AlPS (space group Pnma)
functional: BEEF-vdW
cell volume per atom: 23.4 A^3/atom

ThAsTe (space group P4/nmm)
functional: r²SCAN+rVV10
cell volume per atom: 27.3 A^3/atom

Sn8IF31 (space group P4mm)
functional: optB86b-vdW
cell volume per atom: 16.2 A^3/atom

ordered Si0.5Sn0.5 (space group R-3m)
functional: RPBE
cell volume per atom: 28.5 A^3/atom

ordered Sc0.5Al0.5N (space group P3m1), (0001)-plane biaxial strain: -1.2%
functional: LDA
cell volume per atom: 11.8 A^3/atom

PtPdSi2 (space group P21/m), [001] axis strained uniaxially by +2.4%
functional: PET-OMat-S (machine-learned potential)
cell volume per atom: 15.3 A^3/atom

hexagonal InGaO3 (space group P63/mmc)
functional: LDA
cell volume per atom: 11.4 A^3/atom
experiment: volume 11.42 Å³/atom (diffraction)

Ag3GaI4 (space group Pm-3m)
functional: r²SCAN+rVV10
cell volume per atom: 29.0 A^3/atom

La2CrO6 (space group Fm-3m)
functional: GGA-PBE
cell volume per atom: 12.3 A^3/atom
experiment: La2CrO6 (C2/c): volume 14.26 Å³/atom (diffraction)

wurtzite SiGe (space group P63mc)
functional: Tersoff (force field)
cell volume per atom: 21.3 A^3/atom

zinc-blende CuI
functional: GFN1-xTB (tight binding)
cell volume per atom: 29.7 A^3/atom
experiment: volume 27.74 Å³/atom (diffraction)

ZnIn2SnN4 (space group I-4)
functional: r²SCAN
cell volume per atom: 14.5 A^3/atom

UPtAs (space group P3m1)
functional: r²SCAN
cell volume per atom: 20.9 A^3/atom

Ru2Co2PtAl5 (space group P4mm), [001] axis strained uniaxially by +1.2%
functional: MACE-MPA-0 (machine-learned potential)
cell volume per atom: 13.1 A^3/atom

GaAs, [110] axis strained uniaxially by -2.4%
functional: GGA-PBEsol
cell volume per atom: 22.7 A^3/atom
experiment: unstrained GaAs (F-43m): volume 22.59 Å³/atom (diffraction)

fluorite-type LaH2 (space group Fm-3m), at 10 gigapascals
functional: LDA
cell volume per atom: 12.7 A^3/atom
experiment: LaH2 (Fm-3m) at ambient pressure: volume 15.17 Å³/atom (diffraction)